DFT results

| compound | space group | system | theory | remark | result | experiment |
|---|---|---|---|---|---|---|
| AsCdPSn | R3m | conduction-band electrons | r2SCAN + spin-orbit coupling | The undoped crystal's own electrons and holes change the coefficient by 10 μV/K or more up to 10¹⁹ per cm³ at 300 K, up to 10²⁰ at 600 K and up to 10²⁰ at 900 K, and the second set's often at heavier doping and lower temperature too. Those values hang on the overlap, and on giving electrons and holes the same relaxation time. r2SCAN can close a real gap. HSE06 gives these bands a gap of 0.05 eV | peak relaxation-time-normalized power factor at 300 K 8.3 ×10¹⁰ W/(m K² s); peak relaxation-time-normalized power factor at 600 K 28 ×10¹⁰ W/(m K² s); peak relaxation-time-normalized power factor at 900 K 53 ×10¹⁰ W/(m K² s) | - |
| NbAu5 | Cmmm | -0.8% uniaxial strain along [001] | r2SCAN meta-GGA | - | lowest optical-branch frequency at the BZ center (negative for an imaginary mode) 54.02 cm⁻¹ | - |
| open-framework Si (Si24) | Cmcm | +0.5% biaxial strain in the (010) plane | GFN1-xTB (tight binding) | - | V/N 23.9 Å^3/atom | unstrained Si (Fd-3m): volume = 20.02 Å³/atom (diffraction) |
| Al<sub>3</sub>O<sub>6</sub>V | R3 | - | r2SCAN+U | - | crystallographic density D<sub>x</sub> 4.23 g cm⁻³; energy relative to the most stable decomposition products 31 meV per atom | - |
| PdSe | P4<sub>2</sub>/mbc | arsenic substituting for selenium (As<sub>Se</sub>), site 16i at 0.11 0.82 0.22, in the growth that favours it most | r2SCAN with HSE06 band edges | - | ΔH<sub>f</sub> (E<sub>F</sub> = E<sub>VBM</sub> + E<sub>g</sub>/2) 0.81 eV | - |
| MoO<sub>12</sub>Y<sub>6</sub> | R-3 | - | r2SCAN meta-GGA | - | V<sub>zz</sub>(Y) -13.6 ×10²¹ V/m²; electric field gradient asymmetry η at the yttrium nucleus 0.38; V<sub>zz</sub>(Mo) 6.12 ×10²¹ V/m²; electric field gradient asymmetry η at the molybdenum nucleus 0.00; Mo quadrupolar coupling magnitude 3.25 MHz; position of the highest-frequency peak in the molybdenum NQR spectrum 0.976 MHz | - |
| AsBiGa<sub>2</sub> | P-4m2 | - | r2SCAN+rVV10 | - | formation enthalpy -0.15 eV atom⁻¹ | - |
| Fe(110) on Sb2O3(100) (valentinite structure) | - | - | r2SCAN+rVV10 | this method failed a lab check: a work of adhesion's change between two substrates | W<sub>sep</sub> 0.950 J/m²; W<sub>adh</sub> (upper limit 2 × metal surface energy) 0.949 J/m²; Young's contact angle 132 ° | - |
| CuPdSn<sub>4</sub> | I4/mcm | - | r2SCAN meta-GGA | - | ρλ along the worst axis 18.0 ×10⁻¹⁶ Ω m² | - |
| AcNiSb | P6<sub>3</sub>/mmc | - | r2SCAN+rVV10 | - | calculated band gap with SOC 0.00 eV | - |
| Br<sub>8</sub>La<sub>2</sub>NaRb | P2/m | - | r2SCAN+rVV10 | - | m<sub>e</sub>*[010] 34 m0 | - |
| Ca<sub>4</sub>N<sub>4</sub>Si(001) surface | P2<sub>1</sub>/c | terminated by Ca over N, from the bulk band edges | r2SCAN meta-GGA | - | E<sub>vac</sub> − E<sub>CBM</sub> 0.14 eV | - |
| Ba<sub>0.5</sub>Sr<sub>0.5</sub>HfO<sub>3</sub>–PbHfO<sub>3</sub> heterointerface grown on PbHfO<sub>3</sub>(001) | - | - | a dielectric-dependent hybrid + spin-orbit coupling | - | valence-band offset (first layer minus the second layer) -1.127 eV; calculated bandgap of the first layer 5.985 eV; calculated bandgap of the second layer 3.484 eV | - |
| NbCu3Al | Cmcm | +0.75% uniaxial strain along [001] | r2SCAN meta-GGA | - | cell parameter a 4.176 Å; b-axis lattice constant 15.38 Å; unit-cell parameter c 4.190 Å; crystallographic density D<sub>x</sub> 7.663 g cm⁻³; average nearest-neighbor distance ⟨d<sub>NN</sub>⟩ 2.558 Å; smallest first-neighbour distance of niobium 2.623 Å | - |
| Ca2Hf3O8 | C2/m | - | r2SCAN meta-GGA | - | cohesive energy with SOC 7.08 eV atom⁻¹ | - |
| AlCu<sub>5</sub>Zn<sub>4</sub> | P4/mmm | - | r2SCAN meta-GGA | - | colour parameter L* 76; CIELAB a* 8; CIELAB b* -5; C* (CIELAB color) 9 | - |
| GeO<sub>3</sub>Sn | C2/c | - | r2SCAN meta-GGA | - | energy separation between the two highest valence bands 0.25 eV | - |
| BaCuFeO<sub>5</sub>Y | P4mm | at 300 K | r2SCAN+U | - | phonon thermal conductivity (κ<sub>ph</sub>) 4.9 W/(m·K); lattice thermal conductivity κ<sub>pure</sub> of isotopically pure material 4.9 W/(m·K); κ<sub>L</sub> at 100 nm grain size 3.6 W/(m·K); phonon thermal diffusivity D<sub>ph</sub> 1.8 mm²/s; volumetric heat capacity at constant volume 2.66 MJ/(m³ K); heat-capacity-weighted anharmonic phonon linewidth as a percentage of frequency 3.0 | - |
| ZnPtTeO6 | P-31c | at 300 K | r2SCAN meta-GGA | - | median phonon group velocity (heat-carrying modes, minimum-κ direction) 1.7 km s⁻¹; median lifetime of the phonons responsible for heat conduction along the hardest heat-flow direction 13 ps | - |
| CsRbTe | F-43m | - | r2SCAN meta-GGA | without LO-TO splitting | highest Γ-point phonon frequency 77 cm⁻¹ | - |
| BaF<sub>8</sub>Na<sub>2</sub>Th | C2 | - | r2SCAN meta-GGA | - | V<sub>zz</sub>(Ba) 7.90 ×10²¹ V/m²; electric field gradient asymmetry η at the barium nucleus 0.48; Ba quadrupolar coupling magnitude 45.1 MHz; position of the highest-frequency peak in the barium NQR spectrum 23.4 MHz; V<sub>zz</sub>(Th) 25.4 ×10²¹ V/m²; electric field gradient asymmetry η at the thorium nucleus 0.16 | - |
| CaTiGeO5 | C2/c | holes | HSE06 + spin-orbit coupling | - | S (300 K, doping 1e+18 cm⁻³) 737 μV K⁻¹; S (300 K, doping 1e+19 cm⁻³) 539 μV K⁻¹; S (300 K, doping 1e+20 cm⁻³) 343 μV K⁻¹; S (300 K, doping 1e+21 cm⁻³) 158 μV K⁻¹ | - |
| C<sub>2</sub>Mo<sub>3</sub>N<sub>2</sub>Ta | R-3m | - | BLYP | - | average DOS within approximately ±0.2 eV of the Fermi level 0.561 states/eV per atom | - |
| alpha-quartz O<sub>2</sub>Si | P3<sub>2</sub>21 | carbon–carbon defect pair (C<sub>O</sub>–C<sub>O</sub>) | PBE0 | the host may rearrange around C_O–C_O(+2) | transition level (+2/0) above E<sub>v</sub> 2.46 eV | - |